Computed values

Mn3Ga2Cl8 (#12) was studied in r2SCAN+U+rVV10 shifted to the HSE06 gap, where its long-wavelength refractive index equals 1.89, its high-frequency dielectric constant equals 3.59, its n(589 nm) equals 1.95, its birefringence Δn at long wavelengths equals 0.032, its optical anisotropy Δn (589 nm) equals 0.038 and its Abbe number equals 24. Ti4Fe5Zn (P4/mmm) was studied in r2SCAN with spin–orbit coupling, where its magnetic anisotropy constant K equals 0.43 MJ/m³, its magnetic anisotropy energy (MAE) equals 0.073 meV per magnetic atom, its magnetic hardness parameter √(K/(μ₀M_s²)) equals 1.72, its upper bound on (BH)_max equals 36 kJ/m³ and its spin contribution to the magnetization equals 0.43 T. Within r2SCAN, Fe2CoRh (#123) is found to have a real part of the dielectric function at 633 nm of 3.4 and an imaginary dielectric function ε2(633 nm) of 22. The (11-1) face of VPS4 (#12) (terminated by S over S, P and V) was studied in r2SCAN+rVV10, where its S surface-atom displacement along the outward normal, referenced to the slab center equals 0.04 Å. Within r2SCAN+D3(BJ), CuInSO (C2/m) (remark: doubtful) is found to have an average electronic part of the relative permittivity of 6.060 and a directionally averaged long-wavelength refractive index of 2.462. Experiment gives MnSe (F-43m) a volume of 24.64 Å³/atom (diffraction). zinc-blende MnSe was studied in r2SCAN, where its cell volume per atom equals 24.9 A^3/atom. GeSiS4 (#82) was studied in GLLB-SC, where its computed bandgap equals 4.12 eV. Ca2ZnBiAs (#11) was studied in r2SCAN with spin–orbit coupling, where its spin splitting of the valence band equals 0.00 meV, its spin-splitting parameter α of the valence band equals 0.00 eV Å, its magnitude of the conduction-band spin splitting equals 0.00 meV and its conduction-band spin-splitting coefficient α equals 0.00 eV Å. CrRh4IrGa2 (#123) was studied in r2SCAN, where its computed bandgap equals 0.00 eV. The Nb self-interstitial (Nb_i) in scheelite LuNbO4 (#88) was studied in HSE06, where its E(+2/+1) - E_VBM equals 3.34 eV, its E_CBM - E(+2/+1) equals 2.01 eV, its E(0/−1) - E_VBM equals 4.50 eV and its E_CBM - E(0/−1) equals 0.85 eV. In the lab, ZrS2 (1T octahedral layered, P-3m1) shows a band gap of 1.68 eV. ZrS2 (#166) was studied in PBE0, where its computed bandgap equals 2.27 eV. Experiment gives Rh (Fm-3m) a shear modulus of 150 GPa (fcc), a Young's modulus of 379 GPa (fcc, 293 K), a Poisson's ratio of 0.258, a C11 of 413 GPa (single crystal) and a C12 of 194 GPa (fcc, 300 K). face-centered cubic Rh was studied in B3LYP, where its aggregate shear modulus equals 139 GPa, its tensile modulus (isotropic) equals 352 GPa, its isotropic Poisson ratio ν equals 0.264, its elastic stiffness coefficient c11 equals 401 GPa, its elastic stiffness coefficient c12 equals 173 GPa and its elastic stiffness coefficient c13 equals 173 GPa.